DFT-r2SCAN gives orthorhombic CdLuCsSe3 (No. 63) a net spin moment of 0.00 Bohr magnetons per atom.
DFT-r2SCAN predicts that orthorhombic Cu2BaGe2O7 (No. 62) has a net spin moment of 0.00 Bohr magnetons per atom.
DFT-r2SCAN gives rhombohedral ZrSrO3 (No. 167) a net spin moment of 0.00 Bohr magnetons per atom.
DFT-HSE06 gives CaSc2O4 (Fd-3m) a net spin moment of 0.00 Bohr magnetons per atom.
DFT-r2SCAN gives Mo4SiP (P4/mcc) a net spin moment of 0.00 Bohr magnetons per atom.
DFT-PBE predicts that tetragonal InPd2Er2 (No. 127) (remark: 4f moments left out) has a net spin moment of 0.00 Bohr magnetons per atom.
r2SCAN+rVV10 gives trigonal Ga3Bi2Te6 (No. 164) a net spin moment of 0.00 Bohr magnetons per atom.
DFT-r2SCAN gives KNi2As2 (I4/mmm) a net spin moment of 0.00 Bohr magnetons per atom.
DFT-r2SCAN gives monoclinic Sn2GaRbO6 (No. 12) a net spin moment of 0.00 Bohr magnetons per atom.
DFT-PBE predicts that ScTaFe4 (F-43m) has a net spin moment of 1.02 Bohr magnetons per atom.
DFT-r2SCAN gives orthorhombic PdZrSi (No. 62) a net spin moment of 0.00 Bohr magnetons per atom.
r2SCAN+rVV10 gives tetragonal InCdTe2 (No. 121) a net spin moment of 0.00 Bohr magnetons per atom.
r2SCAN+rVV10 gives HBr2 (C2/m) a net spin moment of 0.00 Bohr magnetons per atom.
DFT-r2SCAN gives Sr6Si2NH (R-3) a net spin moment of 0.00 Bohr magnetons per atom.
r2SCAN+rVV10 gives trigonal ZnCuLaAs2 (No. 156) a net spin moment of 0.00 Bohr magnetons per atom.
DFT-r2SCAN predicts that tetragonal Fe2KAs2 (No. 139) has a net spin moment of 0.00 Bohr magnetons per atom.
DFT-r2SCAN predicts that orthorhombic Pd5Y3 (No. 63) has a net spin moment of 0.00 Bohr magnetons per atom.
DFT-HSE06 gives orthorhombic ZnMg3O4 (No. 65) a net spin moment of 0.00 Bohr magnetons per atom.
DFT-PBE predicts that EuLu3Al4 (I4/mmm) has a net spin moment of 0.00 Bohr magnetons per atom.
DFT-PBE gives tetragonal Ga3SrSi (No. 107) a net spin moment of 0.00 Bohr magnetons per atom.
DFT-r2SCAN predicts that cubic Mn3SbF12 (No. 229) has a net spin moment of 0.88 Bohr magnetons per atom.
r2SCAN+rVV10 gives rhombohedral GeCl2 (No. 148) a net spin moment of 0.00 Bohr magnetons per atom.
r2SCAN+U gives triclinic Mn5CuNa4O10 (No. 2) a net spin moment of 0.00 Bohr magnetons per atom.
optB86b-vdW gives GeSbSe2I (C2/m) a net spin moment of 0.00 Bohr magnetons per atom.
DFT-r2SCAN gives tetragonal SnPtY (No. 109) a net spin moment of 0.00 Bohr magnetons per atom.
DFT-r2SCAN gives Pb4ZnTe5 (P3m1) a net spin moment of 0.00 Bohr magnetons per atom.
r2SCAN+U predicts that WMoI2Br4 (C2) has a net spin moment of 0.00 Bohr magnetons per atom.
r2SCAN+rVV10 predicts that beta-ZrLi2Cl6 (No. 12) has a net spin moment of 0.00 Bohr magnetons per atom.
DFT-PBE gives hexagonal CuCeSi (No. 194) a net spin moment of 0.32 Bohr magnetons per atom. As measured, it has a saturation moment per atom of 0.4 μB (powder, 4.2 K, magnetization to 35 T extrapolated to zero field).
r2SCAN+rVV10 predicts that hexagonal TiCs2Ge3O9 (No. 188) has a net spin moment of 0.00 Bohr magnetons per atom.
DFT-r2SCAN gives beta-AlLiO2 a net spin moment of 0.00 Bohr magnetons per atom.
r2SCAN+rVV10 predicts that fergusonite LaNbO4 (C2/c) has a net spin moment of 0.00 Bohr magnetons per atom.